* B2 ZnY (space group Pm-3m): PET-OMat-S (machine-learned potential) volume 22.9 Å³ per atom; vs measured: volume = 22.56 Å³/atom (diffraction)
* O3W (space group Amm2): r2SCAN volume 14.0 Å³ per atom; vs measured: O3W (P21/c): volume = 13.22 Å³/atom (diffraction)
* rock-salt HfC (space group Fm-3m): r2SCAN volume 12.5 Å³ per atom
* CN2NbTi2 (space group I4mm): PET-OMat-S (machine-learned potential) volume 10.4 Å³ per atom
* TiNbAlB6 (space group P-6m2): r2SCAN volume 8.7 Å³ per atom
* PRb (space group P212121): r²SCAN+rVV10 volume 30.3 Å³ per atom
* KO6VW (space group P41): r2SCAN volume 14.7 Å³ per atom
* ClH3Si (space group Cmc21): r²SCAN+D4 volume 17.0 Å³ per atom
* NbIr (space group P4/mmm): r2SCAN volume 15.8 Å³ per atom; vs measured: volume = 15.68 Å³/atom (diffraction)
* BFe5Pd3 (space group Pm): r2SCAN volume 12.6 Å³ per atom
* BaYCu2Ge2 (space group P-3m1): r2SCAN volume 22.2 Å³ per atom
* Cd2HgS2Se (space group I-4m2): PBEsol volume 26.2 Å³ per atom